Computed values

AlLu₃O₉SiSr [P2₁/c, No. 14]; HSE; calculated smallest valence-to-conduction band separation at the same k-point 5.91 eV
CsP₂S₄ScSe₃ [C2, No. 5]; HSE; calculated smallest valence-to-conduction band separation at the same k-point 2.71 eV; calculated electronic band gap Eg with SOC included 2.68 eV
Ag₂AuCl₈Np [P1̄, No. 2]; HSE; calculated smallest valence-to-conduction band separation at the same k-point 1.66 eV
Fe₂KO₈Rb₃ [P3̄m1, No. 164]; HSE; calculated smallest valence-to-conduction band separation at the same k-point 3.59 eV
Na₄O₈P₂Pd [C2/m, No. 12]; r²SCAN; calculated smallest valence-to-conduction band separation at the same k-point 2.50 eV
chromic oxide [R3̄c, No. 167], geometry: r2SCAN+U; LC-ωPBE; calculated smallest valence-to-conduction band separation at the same k-point 10.21 eV [experiment: Cr2O3 (corundum, R-3c): smallest direct gap = 3.2 eV (film, 300 K, UV-Vis-IR absorption)]
Cs₂Se₄SrU [P2/m, No. 10]; HSE; calculated smallest valence-to-conduction band separation at the same k-point 2.61 eV
MnO₄PRb [P2₁, No. 4]; HSE; calculated smallest valence-to-conduction band separation at the same k-point 4.54 eV
Zn2ScAlSe5 [R3m]; HSE; calculated smallest valence-to-conduction band separation at the same k-point 0.92 eV; calculated electronic band gap Eg with SOC included 0.79 eV
As₂BeSi [Pmc2₁, No. 26]; r²SCAN; calculated smallest valence-to-conduction band separation at the same k-point 1.19 eV
F₆IrPd [P3̄1c, No. 163]; HSE; calculated smallest valence-to-conduction band separation at the same k-point 2.03 eV
cubic potassium magnesium trichloride; r²SCAN; calculated smallest valence-to-conduction band separation at the same k-point 5.75 eV
spinel ZFO; HSE; calculated smallest valence-to-conduction band separation at the same k-point 3.27 eV [experiment: smallest direct gap = 2.3 eV (spinel, optical)]
yttrium sesquitelluride [C2/m, No. 12]; HSE; calculated smallest valence-to-conduction band separation at the same k-point 1.86 eV; calculated electronic band gap Eg with SOC included 0.81 eV; calculated minimum direct band gap with spin-orbit coupling 1.76 eV
CeCr₂KO₈ [P3̄m1, No. 164]; HSE; calculated smallest valence-to-conduction band separation at the same k-point 1.93 eV
Cs₂I₆SnSr [P2₁/c, No. 14]; r²SCAN; calculated smallest valence-to-conduction band separation at the same k-point 3.13 eV